Measured properties

composition & method & unit cell volume [Å³] \\
\hline
Pd2MnSb (L2_1, Fm-3m, 16 atoms per cell) & experiment & 265 \\
CaB6 (Pm-3m, Z = 1, diffraction) & experiment & 71 \\